Tl5Nb2S4Br9 [Immm] was studied in r2SCAN+rVV10, where its bulk modulus equals 24 GPa.

Within r²SCAN, NaB6 [Pm-3m] is found to have a bulk modulus of 140 GPa.

Within MACE-MPA-0 (machine-learned potential), Mg2Ba2As2O [I4/mmm] is found to have a bulk modulus of 34 GPa.

Within r2SCAN+D3, Reuss's bound, as under hydrostatic pressure, monoclinic ZrO2 is found to have a bulk modulus of 154 GPa. As measured, it has a bulk modulus of 210 GPa (ZrO2 type, 7-coordinated).

C6H6Li2O6 [C2/m] was studied in r2SCAN+rVV10, where its bulk modulus equals 40 GPa.

Within GGA-PBEsol, ZnCd6Se7 [R3m] is found to have a bulk modulus of 53 GPa.

Within r2SCAN+rVV10, cubic SnK2Cl6 is found to have a bulk modulus of 20 GPa. Experiment gives it a bulk modulus of 14.3 GPa.

Ni3Ir2Zn2 [C2/m] was studied in r²SCAN, where its bulk modulus equals 202 GPa.

SnIrZr [P-62m] was studied in r²SCAN, where its bulk modulus equals 172 GPa.

PdMo3N [Cmmm] was studied in r²SCAN, where its bulk modulus equals 282 GPa.

Within r²SCAN, NbRuO4 [I4_1md] is found to have a bulk modulus of 249 GPa.

CuPd9Mg2 [P4/mmm] was studied in r²SCAN, where its bulk modulus equals 154 GPa.

Within r²SCAN, ordered BaZr0.75Ti0.25O3 [P4/mmm] is found to have a bulk modulus of 166 GPa.

Within r2SCAN+rVV10, BiPdSr [Pnma] is found to have a bulk modulus of 62 GPa.

Within r²SCAN, Hf4CAs2N [P-3m1] is found to have a bulk modulus of 185 GPa.

CsNiS3C3N3 [P2_1/c] was studied in r²SCAN, where its bulk modulus equals 16 GPa.

CdI2-type SiS2 was studied in r2SCAN+rVV10, where its bulk modulus equals 46 GPa.

ScNd2Si2 [P4/mbm] was studied in r²SCAN, where its bulk modulus equals 79 GPa.

Within r²SCAN, Ga3RhYGe [I4mm] is found to have a bulk modulus of 96 GPa.

ordered Hf1.5Zr0.5CTe [P3m1] was studied in r²SCAN, where its bulk modulus equals 148 GPa.

pyrochlore In2Mn2O7 was studied in r²SCAN, where its bulk modulus equals 224 GPa. Experimentally, it has a bulk modulus of 240 GPa (powder, high-pressure X-ray diffraction).

SnHgLi2S2Se2 [Fmm2] was studied in PET-MAD-S 1.6 (machine-learned potential), where its bulk modulus equals 37 GPa.

Within r²SCAN, GaCoRuNb [F-43m] is found to have a bulk modulus of 217 GPa.

Within GGA-PBEsol, GaScCa [P4/nmm] is found to have a bulk modulus of 44 GPa.

Within r²SCAN, NbTi3LaN5 [Cmc2_1] is found to have a bulk modulus of 189 GPa.

Within r²SCAN, Rh3NdB2 [P6/mmm] is found to have a bulk modulus of 216 GPa.

OsLa6Cl10 [P-1] was studied in r2SCAN+rVV10, where its bulk modulus equals 26 GPa.

Zn2HfGe [P4/mmm] was studied in PET-MAD-S 1.6 (machine-learned potential), where its bulk modulus equals 110 GPa.

Within r2SCAN+rVV10, SnBeSb2 [I-42d] is found to have a bulk modulus of 54 GPa.

AlNi3CaB [P6/mmm] was studied in r²SCAN, where its bulk modulus equals 136 GPa.

Within r²SCAN, NiBaGe [Pnma] is found to have a bulk modulus of 46 GPa.

Sn4NiCuZrHf [Pmm2] was studied in MACE-MPA-0 (machine-learned potential), where its bulk modulus equals 104 GPa.